Calculations on CrSBr (chromium thiobromide) in Pmmn (transition: Curie) with HSE06 fit to orders yield a Curie temperature TC in the mean-field approximation (energy-mapping method, HSE06) of 284 K, a Curie–Weiss temperature ΘCW from a spin-model fit to HSE06 energies of magnetic orders of 284 K and a magnon bandwidth from HSE06 energy mapping of 68 meV. In the lab, it shows a highest magnon energy of 45 meV (roughly, by inelastic neutron scattering, on single crystals).